Calculated properties

formula	symmetry	system	method	remark	ω_max(Γ) [1/cm]	experimental value
Ta3CrW2C3	P3m1	-	MACE-MPA-0 (machine-learned potential)	without LO-TO splitting	601	-
NaScTi7O16	Pmm2	-	B3LYP	without LO-TO splitting	794	-
Mn6InGaC2	Fm-3m	+1% uniaxial strain along [001]	PET-OMat-S (machine-learned potential)	without LO-TO splitting	656	-
RbAgPbF6	P312	on the lattice of CsAgPbF6	PBEsol	without LO-TO splitting	455	-
Cu2Al	C2/m	on the lattice of Ag2Al	PBEsol	without LO-TO splitting	167	-
PbSnSSe	P2/m	+0.8% biaxial strain in the (010) plane	r2SCAN	without LO-TO splitting	203	-
K3NbO(AsO4)2	Pnma	-	r2SCANh	without LO-TO splitting	987	-
Ir3In2Al	P4/mmm	+2.4% biaxial strain in the (001) plane	PET-OMat-S (machine-learned potential)	without LO-TO splitting	336	-
WAl8	I4/mmm	-	SevenNet-0 (machine-learned potential)	doubtful: it relaxed to a cell whose proportions differ from the given one's by over 8%; without LO-TO splitting	277	-
RbAgH3	I4/mmm	on the lattice of KAgH3	HSE06	without LO-TO splitting	1675	-
Fr6H2BrCl3	Cm	+1.5% biaxial strain in the (100) plane	r2SCAN	without LO-TO splitting	531	-
NbMo2Si6	C222	-1% biaxial strain in the (001) plane	PBEsol	without LO-TO splitting	425	-
CsRbHCl	R3m	+0.8% biaxial strain in the (0001) plane	PBEsol	without LO-TO splitting	541	-
SrCuCrS3	Cmcm	-	r2SCAN	without LO-TO splitting	330	-
Sr2LaTa3O11	Immm	-	r2SCAN	has imaginary modes; without LO-TO splitting	859	-
Hf4WC2N3	I4mm	-	SevenNet-l3i5 (machine-learned potential)	without LO-TO splitting	624	-
MgYPt2Si2	P-3m1	-	MACE-MPA-0 (machine-learned potential)	without LO-TO splitting	308	-
magnesium silicide	Fm-3m	-1.2% uniaxial strain along [001]	WC	without LO-TO splitting	283	unstrained Mg2Si (Fm-3m): highest zone-centre phonon 267 cm⁻¹ (at 300 K)
Ti4SiC2As	P-6m2	-	PBEsol	without LO-TO splitting	628	-
BaRu3O12	R3c	-	r2SCAN	has imaginary modes; without LO-TO splitting	967	-
B4AlSb3As2	Imm2	-	PET-MAD-S 1.6 (machine-learned potential)	without LO-TO splitting	634	-
SrYPt2Ga2	P-3m1	-	PBEsol	without LO-TO splitting	210	-
ordered Rb0.75K0.25I	Cmmm	-	r2SCAN	without LO-TO splitting	103	-
HfPt2S5Se	P3m1	-	rVV10	without LO-TO splitting	319	-
LiAgBa2Te2F2	P-4m2	-	PET-MAD-S 1.6 (machine-learned potential)	without LO-TO splitting	311	-
silver(III) oxide	Fdd2	+1.5% uniaxial strain along [001]	SevenNet-l3i5+D3(BJ) (machine-learned potential)	without LO-TO splitting	516	-
Ba2Mo2NO5	P4/mmm	-	MACE-MPA-0 (machine-learned potential)	without LO-TO splitting	419	-
Mg3Al3N5	R3m	-	r2SCAN	without LO-TO splitting	821	-
scheelite strontium tungstate	I4_1/a	-	LAK	without LO-TO splitting	935	highest zone-centre phonon 921 cm⁻¹ (room-temperature Raman scattering)
MgCu2In	Fm-3m	-	LDA	without LO-TO splitting	259	-
wurtzite magnesium telluride	-	-2% uniaxial strain along [11-20]	PET-MAD-S 1.6 (machine-learned potential)	without LO-TO splitting	281	-
SnSi4O9	C2	-	HISS	without LO-TO splitting	1134	-